Calculated properties

At the DFT (PBEsol) level, NaCl-type YS shows an effective isotropic shear modulus μ of 47.8 GPa, an orientation-averaged Young's modulus of 124 GPa, a polycrystalline Poisson's ratio ν of 0.301, a second-order elastic constant C11 of 259 GPa, a second-order elastic constant C12 of 27.0 GPa and a second-order elastic constant C13 of 27.0 GPa. When YS (Fm-3m) is measured, the shear modulus is 48.9 GPa (from the elastic constants, on a single crystal), the Young's modulus is 125.5 GPa (single crystal, isotropic average of ultrasonic single-crystal elastic constants), the Poisson's ratio is 0.284 (NaCl type, polycrystal), the C11 is 250 GPa and the C12 is 20 GPa. According to r2SCAN meta-GGA, K2GeAs2 (Ibam, orthorhombic) has a formation energy of -0.52 eV per atom. At the r²SCANh level, GaSiAs (P4_12_12, tetragonal) shows a mean atomic volume of 22.5 Å3/atom. According to r²SCAN with HSE06 band edges, S on Si's site in Ag10Si3S11 (P-1) (site 2i at 0.3 0.51 0.3, in the growth that favours it most) (remark: further charges may be stable) has a formation energy at the VBM for charge state 0 of 2.00 eV, a formation energy at the VBM for charge state -1 of 2.94 eV and a formation energy at the VBM for charge state -2 of 4.10 eV. According to r²SCAN+rVV10, C7H6N2S2 (P21/c) has a m*_DOS (electrons) of 2.6 mₑ, an effective conduction band density of states (300 K) of 1.1e+20 cm⁻³, a spacing of the two lowest CBs of 0.00 eV, a hole effective mass mp* of 2.3 mₑ, a hole DOS mass mdh of 3.2 mₑ and an effective DOS Nv (T = 300 K) of 1.4e+20 cm⁻³. At the HSE06 hybrid DFT level, CaSn2O3 (Pnma) shows a theoretical electronic band gap of 2.30 eV. According to r2SCAN meta-GGA, gadolinium tin oxide (Gd8Sn3O8) (C2/m, monoclinic) has a net magnetization of 0.00 Bohr magnetons per atom. At the r²SCAN+U level, scandium molybdenum oxide (Sc3MoO6) (R-3, rhombohedral) shows a m*_DOS (electrons) of 3.8 mₑ, an effective conduction band density of states (300 K) of 1.8e+20 cm⁻³, a separation between the lowest conduction band and the next one of the same spin of 0.00 eV, a hole DOS mass mdh of 22 mₑ, an effective DOS Nv (T = 300 K) of 2.6e+21 cm⁻³ and a ΔE to next VB (same spin) of 0.13 eV.